First-principles data

At the r2SCAN level, Li$_{2}$O$_{3}$(O$_{2}$) (Pmn2$_{1}$) shows an average volume per atom of 10.1 Å³/atom.

At the optB86b-vdW level, NaPbSeBr (P4/nmm) shows an average volume per atom of 28.5 Å³/atom.

At the r2SCAN level, Ag$_{5}$Lu$_{2}$O$_{6}$ (silver lutetium oxide) (P-31m) shows an average volume per atom of 14.7 Å³/atom.

According to r2SCAN, Ag2CuTaS4 (P-42m) has an average volume per atom of 25.4 Å³/atom.

At the SevenNet-l3i5 (machine-learned potential) level, rock-salt ScN (Fm-3m) (+1.5% biaxial strain in the (001) plane) shows an average volume per atom of 11.7 Å³/atom. In experiments on unstrained ScN (Fm-3m), the volume is 10.94 Å³/atom (diffraction).

At the r2SCAN level, CuAu-ordered Ga$_{0.5}$Al$_{0.5}$As shows an average volume per atom of 22.8 Å³/atom.

At the PBE level, Y3MnAl3Ge2 (P-62m) shows an average volume per atom of 19.8 Å³/atom.

At the PET-OMAD-S (machine-learned potential) level, TiMoN (titanium molybdenum nitride) (I-4m2) shows an average volume per atom of 11.7 Å³/atom.

According to r2SCAN, CsCl-type ruthenium monoaluminide has an average volume per atom of 13.3 Å³/atom. As measured, it has a volume of 13.39 Å³/atom (diffraction).

At the r2SCAN level, CsThAu$_{4}$ intermetallic (R3m) shows an average volume per atom of 30.7 Å³/atom.

At the PBE level, TmIr$_{3}$B$_{2}$ (thulium iridium boride) (P6/mmm) shows an average volume per atom of 13.4 Å³/atom.

At the PBE level, NaMnAs (P4/nmm) shows an average volume per atom of 20.0 Å³/atom. Measurements on it find a volume of 20.87 Å³/atom (diffraction).

At the LDA level, cassiterite (tin(IV) oxide) shows an average volume per atom of 11.7 Å³/atom. Experiment gives it a volume of 11.92 Å³/atom (diffraction).

According to r2SCAN, LaThSiI (P3m1) has an average volume per atom of 32.0 Å³/atom.

According to r²SCAN+D4, TeCl$_{4}$F$_{2}$ (I4/m) has an average volume per atom of 24.6 Å³/atom.

At the r2SCAN level, KZn4AsP2 (R3m) shows an average volume per atom of 20.5 Å³/atom.